Laboratory data

[experimental] PuPb3 (Pm-3m, Z = 1, diffraction): conventional cell volume = 111.1 Å³
[experimental] ZrPdSi (Pnma, Z = 4, quoted from experiment): conventional cell volume = 194.1 Å³
[experimental] Tb2Ge2O7 (P41212, Z = 4): conventional cell volume = 586.1 Å³
[experimental] Be2Zr (C32, P6/mmm, Z = 1): conventional cell volume = 41.29 Å³